Simulation summary

At the r2SCAN level, B2 Cu2 O6 Sr1 (I4̄2m) (at T = 300 K) shows a median speed (heat carriers along the worst direction) of 1.6 km/s.

According to HSE06, C54-TiSi₂(111) contact on Si(001) with Pt_Ti at the interface (1.12 x 10^14 cm^-2) (remark: another sort of site lies lower; an idealized interface; the same calculation in r2SCAN failed its lab check) has a segregation energy (from the interior of C54-TiSi2) of -1.64 eV and a shift of the electron barrier (doped less clean) of 0.17 eV.

At the r2SCAN+U level, cubic Co₃O₄ (at T = 600 K) shows a frequency below which heat is carried (50%) of 100 cm-1 and a frequency below which heat is carried (90%) of 276 cm-1.

According to DD-RSH-CAM, a potassium interstitial in Ge1 H3 K1 (P2₁/m) has a transition level above valence band (+1/0) of 3.94 eV and a transition level below conduction band (+1/0) of 0.18 eV.

According to r2SCAN+rVV10 with HSE06 band edges, monolayer BiOCl stacked on monolayer WSe₂ has an electron barrier from the lower sheet into the upper of -1.15 eV.

According to r2SCAN, Sr2CuAu3Ge4 (P-4m2) has a width of hyperbolic range of 0.00 eV and a mean interband ε2 from 800 to 2500 nm of 30.

According to r2SCAN+rVV10, Ag1 Cr2 Te4 (Fd3̄m) has a mean on site force constant (Ag) of 76 N/m, a mean on site force constant (Cr) of 131 N/m and a mean on site force constant (Te) of 110 N/m.

According to LDA, a (100) slab of Al3 As5 B2 (I4̄m2) (7.4 Å thick) has a surface electron affinity of 4.60 eV.

At the evGW0@PBEsol level, Ga4 Ge1 Pb4 S12 (P4̄2₁c) shows a computed smallest direct gap of 3.206 eV. Measurements on it find a band gap of 2.28 eV (optical absorption edge).

At the r2SCAN shifted to the HSE06 gap+SOC level, Bi1 P2 S6 Tl1 (P2₁) shows a refractive index at 589 nm (along b) of 3.08, a refractive index at 589 nm (at 14° from a) of 3.12 and a refractive index at 589 nm (at 15° from c) of 3.36.

At the TASK level, Cl6 Mn1 Pt1 (R3̄) shows a magnetic moment of 0.00 μB/atom.

At the HSE06 level, F7 H1 O2 V4 (P1) shows a magnetic moment of 0.57 μB/atom.

According to r2SCAN+rVV10, Cu1 K3 S2 (R3̄c) has a vibrational free energy (50 K) of 26 meV/atom, a vibrational free energy (100 K) of 21 meV/atom, a vibrational free energy (200 K) of -3 meV/atom, a vibrational free energy (298 K) of -37 meV/atom, a vibrational free energy (600 K) of -187 meV/atom and a vibrational free energy (1000 K) of -444 meV/atom.

At the LDA level, the (010) surface of In2PAs (Cm) (10.6 Å film) shows a computed band gap of 0.79 eV.

At the r2SCAN+rVV10 level, Tl2ReI2Cl4 (C2/m) shows a volume of 29.9 Å³/atom.

At the r2SCAN+SOC level, mobile holes (h⁺) in F1 I1 O2 (P2₁2₁2₁) shows a Seebeck coefficient at 900 K (doping 1e+18 per cm³) of 789 μV/K, a Seebeck coefficient at 900 K (doping 1e+19 per cm³) of 590 μV/K, a Seebeck coefficient at 900 K (doping 1e+20 per cm³) of 393 μV/K and a Seebeck coefficient at 900 K (doping 1e+21 per cm³) of 200 μV/K.